- monoclinic nickel metavanadate (C2/c, monoclinic): r²SCAN+U+rVV10 density ρ 3.67 g/cm³, energy relative to competing phases 23 meV atom⁻¹
- monoclinic Cd$_2$Al$_4$Cr$_3$Te$_{12}$ (C2/m, monoclinic): r²SCAN+rVV10 ΔH$_f$ -0.50 eV per atom
- monoclinic SrSnGeO$_5$ (C2/c, monoclinic), at 600 K: r2SCAN meta-GGA median phonon mean free path for heat conduction 6.2 nm, median heat-carrier speed 2.8 km s⁻¹, τ$_{median}$ of heat-conducting phonons 2.0 ps
- trigonal ordered Cd$_{0.25}$Zn$_{0.75}$O (P3m1, trigonal): r2SCAN meta-GGA conduction-band effective mass 0.17 m_0
- Fe5(PO4)2(P2O7)2 (P21): r²SCAN+U m*$_{DOS}$ (electrons) 18 m_0, effective conduction band density of states (300 K) 1.9e+21 cm⁻³, energy distance to the next-lowest conduction band with the same spin orientation 0.00 eV, energy of the opposite-spin conduction band minimum above the CBM 0.26 eV, m$_{dh}$* 16 m_0, effective density of states in the valence band at 300 K 1.6e+21 cm⁻³
- tetragonal Co$_4$Ni$_3$Ga (I4/mmm, tetragonal), -0.5% biaxial strain in the (001) plane: PET-OMat-S (machine-learned potential) ΔE vs. the undeformed cell 0.463 meV atom⁻¹, average in-plane stress (tensile positive) -1.357 GPa
- tetragonal ScPd$_5$Al$_4$ (P4/mmm, tetragonal): r2SCAN meta-GGA unscreened free-carrier plasma energy ħω_p 6.54 eV, lowest of the three principal unscreened plasma energies 5.37 eV, lowest plasmon energy 16.93 eV, plasmonic quality factor −ε$_1$/ε$_2$ at 633 nm 1.2, total solar absorptance of an opaque surface 32 %, daylight transmittance of a 10 nm film 55 %
- tetragonal CaPdPtGa$_2$ (I$\bar{4}$m2, tetragonal): r2SCAN meta-GGA 4d orbital population per Pd atom (occupied states) 9.3, palladium 4d band centre (filled states only, Fermi level at zero) -3.52 eV, 5d orbital population per Pt atom (occupied states) 9.0, platinum 5d band centre (filled states only, Fermi level at zero) -3.64 eV, 4s orbital population per Ga atom (occupied states) 1.3, gallium 4s band centre (filled states only, Fermi level at zero) -6.91 eV
- In2Si2O7 (C2/m): HSE06 with independent particles, at long wavelengths Δn(ω→0) (IPA on HSE06 bands) 0.059, static refractive index (HSE06, independent-particle approximation) 1.72
- BaAg2BS4 (I-42m): r2SCAN meta-GGA modulus of rigidity 25.3 GPa, tensile modulus 66.9 GPa, Poisson's ratio 0.32, density ρ 4.96 g/cm³, B 60.8 GPa
- cubic Cu$_3$Bi (Pm$\bar{3}$m, cubic): r2SCAN meta-GGA real part of the dielectric constant at a wavelength of 633 nm -4.4, imaginary part of the dielectric function at 633 nm 23
- lead(111)/α-In$_2$Se$_3$ monolayer (octahedral indium down) junction: r²SCAN+rVV10 work of separation without relaxation 0.550 J m-2, vertical distance between the monolayer and the surface 3.04 Å, WF of the contact 3.86 eV
- orthorhombic SrCuV$_2$O$_7$ (Pnma, orthorhombic): r2SCAN meta-GGA average volume per atom 13.3 A^3/atom [observed: volume = 13.35 Å³/atom (diffraction)]
- tetragonal NiRh$_2$Pd (P4/mmm, tetragonal): r²SCAN with spin–orbit coupling magnetic anisotropy energy density 2.30 MJ/m³, magneto-crystalline anisotropy energy E$_{MCA}$ 0.26 meV per magnetic atom, magnetocrystalline anisotropy field μ₀H_A 7.8 T, magnetic hardness parameter 2.29, theoretical maximum energy product 110 kJ/m³, magnetic polarization J (spin only) 0.74 T
- tetragonal beta-bismuth oxide, (100) surface, O-terminated, with Bi and O beneath, from the bulk band edges: HSE06 hybrid DFT surface electron affinity 3.55 eV
- orthorhombic SrIr$_2$Zn$_5$ (Immm, orthorhombic): r2SCAN meta-GGA real part of the dielectric constant at a wavelength of 633 nm -5.5, imaginary part of the dielectric function at 633 nm 18